Values from experiment

MoPbO4 (I41/a, Z = 4, diffraction) by measurement -> cell volume 357.5 Å³
Ce10Ga5Cl4 (I4/mcm, Z = 4, 293 K, diffraction) by measurement -> cell volume 2012 Å³
K2FeF5 (Pnma, Z = 4, powder diffraction) by measurement -> cell volume 484.8 Å³
AlNi (β, cP2, Pm-3m, Z = 1) by measurement -> cell volume 24.14 Å³
H8S2N2O5 (Pnma, 68 atoms per cell, diffraction) by measurement -> cell volume 653.8 Å³
KCl (NaCl type, Fm-3m, Z = 4, 298 K) by measurement -> cell volume 249.3 Å³
K2Ca4USi4O16 (P-1, Z = 1, 296 K, diffraction) by measurement -> cell volume 390.2 Å³
GaSe (P63/mmc, Z = 4, diffraction) by measurement -> cell volume 193 Å³
HfOs2 (C14, P63/mmc, Z = 4) by measurement -> cell volume 197.1 Å³
CdV2O4 (Fd-3m, 56 atoms per cell) by measurement -> cell volume 657.6 Å³
Fe3Si (D03, Fm-3m, Z = 4, XRD) by measurement -> cell volume 181.5 Å³
PrScO3 (Pnma, Z = 4, diffraction) by measurement -> cell volume 260.1 Å³
AgZnF3 (Pm-3m, Z = 1, powder) by measurement -> cell volume 62.67 Å³
InCuTe2 (I-42d, Z = 4, diffraction) by measurement -> cell volume 469.3 Å³
Si (Si (III), bcc, Ia-3, 16 atoms per cell, metastable at atmospheric pressure, recovered after decompression) by measurement -> cell volume 290.1 Å³
Mo3Os (A15, Pm-3n, Z = 2) by measurement -> cell volume 122.7 Å³
NaInS2 (R-3m, hexagonal axes, Z = 3, powder, X-ray diffraction) by measurement -> cell volume 249.1 Å³
Ba3ZnTa2O9 (hexagonal ordered perovskite, P-3m1, 15 atoms per cell, ceramic, sintered 1350 C for 120 h) by measurement -> cell volume 205.6 Å³
RbPrSe2 (R-3m, hexagonal axes, Z = 3, 153 K, diffraction) by measurement -> cell volume 388.1 Å³
SiC (21R, R3m, hexagonal axes, 42 atoms per cell, 300 K) by measurement -> cell volume 431.6 Å³
LaTmS3 (Pnma, Z = 12, single crystal, 193 K, single-crystal X-ray diffraction) by measurement -> cell volume 1392 Å³
Al12Mo (cubic, Im-3, 26 atoms per cell) by measurement -> cell volume 435.8 Å³
C9H6NO2 (P-1, 36 atoms per cell, 295 K, diffraction) by measurement -> cell volume 392.9 Å³
SrMnO3 (4H hexagonal perovskite, P63/mmc, Z = 4, ceramic, 300 K, powder XRD) by measurement -> cell volume 233.4 Å³
SbO2 (Pna21, 24 atoms per cell, single crystal, single-crystal X-ray diffraction) by measurement -> cell volume 307.8 Å³
LaSb5O12 (R-3m, hexagonal axes, Z = 3, 293 K, diffraction) by measurement -> cell volume 753.9 Å³
BiSbO4 (C2/c, 24 atoms per cell, 293 K, diffraction) by measurement -> cell volume 308.6 Å³
NpN (NaCl type, Fm-3m, 8 atoms per cell) by measurement -> cell volume 117.4 Å³
PbMg2 (CaF2 type, Fm-3m, Z = 4) by measurement -> cell volume 314.4 Å³
FeH12C4NCl4 (Pbcm, 88 atoms per cell, 260 K, diffraction) by measurement -> cell volume 1194 Å³
CuH6C6N5 (Pmmn, Z = 2, 100 K, diffraction) by measurement -> cell volume 438.7 Å³
PrCo2B2 (body-centred tetragonal, I4/mmm, Z = 2, polycrystal, XRD Rietveld refinement) by measurement -> cell volume 128.9 Å³